orthorhombic Zn2MgO3 (space group Pmn2_1) by DFT (r2SCAN) -> volume per atom 12 Å^3/atom
L21 MnPd2Sb by DFT (r2SCAN) -> volume per atom 17 Å^3/atom; vs lab value: volume = 16.48 Å³/atom (diffraction)
Y2CuP2O (space group C2/m) by DFT (r2SCAN) -> magnetic moment 0.0 μB/atom
Y2HfZrAs4 (space group P2/m) by DFT (r2SCAN) -> ρλ figure of merit along the worst transport axis 17.6 ×10⁻¹⁶ Ω m²